Simulation summary

According to r2SCAN meta-GGA, LaMgPt₂Ga₂ (P3̄m1) has a bulk modulus of 107 GPa. At the r2SCAN meta-GGA level, Ti2TaIr (P42/mmc) shows a bulk modulus of 205 GPa. At the DFT (PBEsol) level, YScTi2O7 (C2) shows a bulk modulus of 131 GPa. According to r2SCAN+rVV10, ThGe₂ (Cmmm) has a bulk modulus of 98 GPa. At the r2SCAN meta-GGA level, ScMn₂Al₅ (I4/mmm) shows a bulk modulus of 85 GPa. According to r2SCAN meta-GGA, Sr2Cu3Ga5 (Ibam) has a bulk modulus of 70 GPa. At the r2SCAN+rVV10 level, orthorhombic CuGeO₃ shows a bulk modulus of 64 GPa. Measurements on CuGeO3 (Pmma) find a bulk modulus of 40 GPa (energy-dispersive synchrotron X-ray diffraction). At the r2SCAN meta-GGA level, Sc₆Bi₂SbSe₃ (C2/m) shows a bulk modulus of 74 GPa. According to r2SCAN+U, CaCuF₄ (I4/mcm) has a bulk modulus of 88 GPa. According to DFT (PBEsol), V₂Mn₂FeAl (Cmcm) has a bulk modulus of 214 GPa. According to r2SCAN+U, V₃(PO₄)₄ (P2₁/c) has a bulk modulus of 53 GPa. According to HSE06 hybrid DFT, BaCd₅ (P6/mmm) has a bulk modulus of 39 GPa. According to r2SCAN meta-GGA, Tm2Sn2O7 (Fd-3m) has a bulk modulus of 194 GPa. At the r2SCAN meta-GGA level, Ca₂Mn₂N₃H (Cmcm) shows a bulk modulus of 103 GPa. According to r2SCAN meta-GGA, Ta₅Co (C2/m) has a bulk modulus of 202 GPa. According to r2SCAN meta-GGA, KLi₃PbO₄ (P1̄) has a bulk modulus of 67 GPa.